First-principles data

r²SCAN run on fluorite-type lanthanum dihydride (Fm-3m, no. 225), -1% biaxial strain in the (001) plane finished: phonon resistivity ρ_ph perpendicular to c at room temperature = 20.77 μΩ·cm, phonon contribution to the c-axis resistivity at room temperature = 22.11 μΩ·cm, λ_e-ph = 0.258, electron MFP at room temperature = 8.237 nm; vs experimental value: unstrained LaH2 (Fm-3m): resistivity = 30 μΩ cm (295 K)